Computed values

* rhombohedral tellurium(VI) oxide (R-3c), under biaxial strain of -4.5% in the (11-20) plane: r2SCAN+D3(BJ) cell volume per atom 11 Å³/atom [measured: unstrained TeO3 (R-3c): volume = 11.35 Å³/atom (diffraction)]
* monoclinic TiZnDy6O12 (Cm): r2SCAN cell volume per atom 13 Å³/atom